Calculated properties

HSE06 run on In2CuMnS4 in Amm2 finished: magnetic moment per atom = 0.53 μB per atom
r2SCAN run on NiIr5S8 in F-43m finished: unscreened free-carrier plasma energy ħω_p = 2.92 eV, position of the lowest plasmon resonance = 22.74 eV, absorptance averaged over the solar spectrum in the opaque limit = 55 %, luminous transmittance of a 10 nm thick film = 41 %, mean interband ε″ (800–2500 nm) = 20
WC run on MgAg4Al2 in R-3m, (0001) slab, 20.8 Å thick film (remark: doubtful: it includes the strain energy of another functional's geometry) finished: γ_surf = 0.79 J/m2
r2SCAN run on Mg3As2 (magnesium arsenide) in P42/nmc finished: volume per atom = 23.7 Å^3/atom; vs expt.: Mg3As2 (Pn-3m): volume = 22.70 Å³/atom (diffraction)
HSE12s run on Au3InBi2 in I4/mmm (remark: doubtful) finished: D(E) averaged from about 0.2 eV below to about 0.2 eV above EF = 0.367 states/eV per atom
r2SCAN run on Ti4MnInGa2 in P4/mmm finished: bulk modulus K = 102 GPa
r2SCAN+rVV10 run on amorphous Si-B-O-N (cation ratio Si:B = 84:16, N/(N+O) = 0.83) (remark: a learned potential made the glass) finished: harmonic heat capacity at 500 K = 0.990 J/(g K), harmonic heat capacity at 600 K = 1.07 J/(g K)
r2SCAN+rVV10 with HSE06 band edges run on hexagonal GaN(0001)B on top of BP(111)A, coincidence cell 2 finished: VBO (film relative to the substrate) = -2.11 eV, CBO (film relative to the substrate) = -0.860 eV
r2SCAN+U run on Li2CePuCl8 in P2/m finished: energy above the convex hull = 75 meV per atom, ρ = 3.51 g cm⁻³
r2SCAN run on TaMo4Si3 in I4/mcm finished: mean interband ε″ (800–2500 nm) = 52
r2SCAN+rVV10 run on C10H16BrN3 in Cc finished: bulk modulus K = 11 GPa
r2SCAN+rVV10 run on V(111)/TaSi2(0001) junction finished: ideal work of separation (W_sep) = 4.88 J/m2, d_min (film–substrate) = 2.36 Å, work function difference (film minus the substrate) = -0.65 eV